Formula & Space group & System & experiment & Method & Result \\
\hline
tetragonal Bi$_4$GaSr$_2$ & I4/mmm & - & - & r2SCAN+rVV10 & energy above hull 103 meV/atom; cohesive energy 2.97 eV/atom; states at Fermi level 0.35 per eV per atom; unenhanced Sommerfeld coefficient 5.81 mJ/(mol K²); density 7.81 g/cm³; formation energy with spin-orbit coupling -0.540 eV/atom \\
monoclinic CaLa$_2$Se$_4$Y & P2/m & - & - & r2SCAN+rVV10 & energy above hull 27 meV/atom; cohesive energy 5.44 eV/atom; states at Fermi level 0.46 per eV per atom; unenhanced Sommerfeld coefficient 8.72 mJ/(mol K²); density 5.72 g/cm³ \\
tetragonal Al$_5$Co$_2$Ta & I4/mmm & - & - & PBEsol+DMFT & electronic heat capacity coefficient γ 3.312 mJ/(mol K²) \\
CaLa4Pt4 & I4/m & - & - & r2SCAN & energy above hull 39 meV/atom; cohesive energy 5.61 eV/atom; states at Fermi level 0.69 per eV per atom; unenhanced Sommerfeld coefficient 14.67 mJ/(mol K²); density 8.59 g/cm³; formation energy with spin-orbit coupling -1.058 eV/atom \\
hexagonal Co$_5$Hf & P6/mmm & - & - & r2SCAN & energy above hull 90 meV/atom; cohesive energy 5.08 eV/atom; states at Fermi level 1.05 per eV per atom; unenhanced Sommerfeld coefficient 14.82 mJ/(mol K²); density 10.27 g/cm³; formation energy with spin-orbit coupling -0.082 eV/atom \\
trigonal Mn$_8$SiTa$_3$ & P3m1 & - & - & r2SCAN & energy above hull 145 meV/atom; cohesive energy 4.58 eV/atom; states at Fermi level 0.71 per eV per atom; unenhanced Sommerfeld coefficient 20.2 mJ/(mol K²); density 10.37 g/cm³; formation energy with spin-orbit coupling -0.056 eV/atom \\
Ti5Si3B & P63/mcm & - & - & r2SCAN & energy above hull 33 meV/atom; cohesive energy 5.67 eV/atom; states at Fermi level 0.70 per eV per atom; unenhanced Sommerfeld coefficient 14.94 mJ/(mol K²); density 4.43 g/cm³ \\
TaMoS2Te2 & P3m1 & - & - & PBEsol+DMFT & electronic heat capacity coefficient γ 14.562 mJ/(mol K²) \\
tetragonal CuLiSe$_4$Tl$_2$ & I$\bar{4}$ & - & - & r2SCAN+rVV10 & isochoric heat capacity (50 K) 83.2 J/(mol K); isochoric heat capacity (100 K) 138.4 J/(mol K); isochoric heat capacity (200 K) 177.6 J/(mol K); isochoric heat capacity (298 K) 188.8 J/(mol K); isochoric heat capacity (600 K) 196.8 J/(mol K); isochoric heat capacity (1000 K) 198.4 J/(mol K) \\
YScZn3 & C2/m & - & - & r2SCAN & energy above hull 89 meV/atom; cohesive energy 2.86 eV/atom; states at Fermi level 0.39 per eV per atom; unenhanced Sommerfeld coefficient 4.65 mJ/(mol K²); density 5.60 g/cm³ \\
Fe3AuN & Pm-3m & - & - & r2SCAN & energy above hull 0.0 meV/atom; cohesive energy 4.53 eV/atom; states at Fermi level 0.48 per eV per atom; unenhanced Sommerfeld coefficient 5.65 mJ/(mol K²); density 10.75 g/cm³; formation energy with spin-orbit coupling -0.094 eV/atom \\
ZrPt2Zn & Pmmn & - & - & r2SCAN & energy above hull 0.0 meV/atom; cohesive energy 5.61 eV/atom; states at Fermi level 0.34 per eV per atom; unenhanced Sommerfeld coefficient 3.16 mJ/(mol K²); density 14.02 g/cm³; formation energy with spin-orbit coupling -0.956 eV/atom \\
monoclinic NH$_4$CN$_7$ & P2$_1$ & - & - & r2SCAN+rVV10 & isochoric heat capacity (50 K) 35 J/(mol K); isochoric heat capacity (100 K) 70 J/(mol K); isochoric heat capacity (200 K) 112 J/(mol K); isochoric heat capacity (298 K) 143 J/(mol K); isochoric heat capacity (600 K) 212 J/(mol K); isochoric heat capacity (1000 K) 260 J/(mol K) \\
orthorhombic B$_2$Ru & Pmmn & - & volume = 8.97 Å³/atom (diffraction), density = 7.567 g/cm³ (X-ray), bulk modulus = 281 GPa (X-ray diffraction under pressure) & r2SCAN & volume at 300 K 9.05 Å³/atom; density at 300 K 7.50 g/cm³; static bulk modulus 293 GPa; bulk modulus at 0 K 285 GPa; bulk modulus at 300 K 282 GPa; heat capacity at constant pressure at 300 K 49.8 J/(mol K) \\
cubic Co$_2$NiS$_4$ & Fd$\bar{3}$m & - & - & r2SCAN & energy above hull 0.0 meV/atom; cohesive energy 4.24 eV/atom; states at Fermi level 0.42 per eV per atom; unenhanced Sommerfeld coefficient 7.00 mJ/(mol K²); density 5.04 g/cm³ \\
orthorhombic Co$_2$In$_3$Y$_3$ & Amm2 & - & - & r2SCAN & energy above hull 110 meV/atom; cohesive energy 3.98 eV/atom; states at Fermi level 0.59 per eV per atom; unenhanced Sommerfeld coefficient 11.12 mJ/(mol K²); density 6.72 g/cm³ \\
orthorhombic Co$_3$Ga & Pmmn & - & - & r2SCAN & energy above hull 60 meV/atom; cohesive energy 4.29 eV/atom; states at Fermi level 0.69 per eV per atom; unenhanced Sommerfeld coefficient 6.48 mJ/(mol K²); density 9.01 g/cm³ \\
tetragonal F$_4$LiY & I4$_1$/a & - & heat capacity = 136 J/(mol K) (scheelite) & r2SCAN & isochoric heat capacity (50 K) 16.8 J/(mol K); isochoric heat capacity (100 K) 52.2 J/(mol K); isochoric heat capacity (200 K) 103.2 J/(mol K); isochoric heat capacity (298 K) 124.8 J/(mol K); isochoric heat capacity (600 K) 142.8 J/(mol K); isochoric heat capacity (1000 K) 147.0 J/(mol K) \\
cubic RuSc$_2$Zn & Fm$\bar{3}$m & - & - & r2SCAN & energy above hull 45 meV/atom; cohesive energy 4.47 eV/atom; states at Fermi level 0.50 per eV per atom; unenhanced Sommerfeld coefficient 4.72 mJ/(mol K²); density 6.19 g/cm³ \\
orthorhombic Mo$_3$Nb$_3$W$_2$ & Immm & - & - & r2SCAN & energy above hull 51 meV/atom; cohesive energy 6.58 eV/atom; states at Fermi level 0.48 per eV per atom; unenhanced Sommerfeld coefficient 9.04 mJ/(mol K²); density 11.79 g/cm³; formation energy with spin-orbit coupling -0.059 eV/atom \\
hexagonal Co$_6$MoTa & P$\bar{6}$m2 & - & - & r2SCAN & energy above hull 73 meV/atom; cohesive energy 5.23 eV/atom; states at Fermi level 0.57 per eV per atom; unenhanced Sommerfeld coefficient 10.64 mJ/(mol K²); density 11.12 g/cm³; formation energy with spin-orbit coupling 0.010 eV/atom \\
monoclinic BCSi$_2$Ti$_6$ & C2/m & +1% isotropic strain within the (001) plane & - & PBEsol+DMFT & electronic heat capacity coefficient γ 18.47 mJ/(mol K²) \\
Cr3GeN & P-421m & - & - & r2SCAN & energy above hull 33 meV/atom; cohesive energy 4.14 eV/atom; states at Fermi level 0.47 per eV per atom; unenhanced Sommerfeld coefficient 5.55 mJ/(mol K²); density 6.41 g/cm³ \\
ScMn2Al & P4mm & - & - & r2SCAN & energy above hull 81 meV/atom; cohesive energy 3.74 eV/atom; states at Fermi level 0.42 per eV per atom; unenhanced Sommerfeld coefficient 3.96 mJ/(mol K²); density 4.53 g/cm³ \\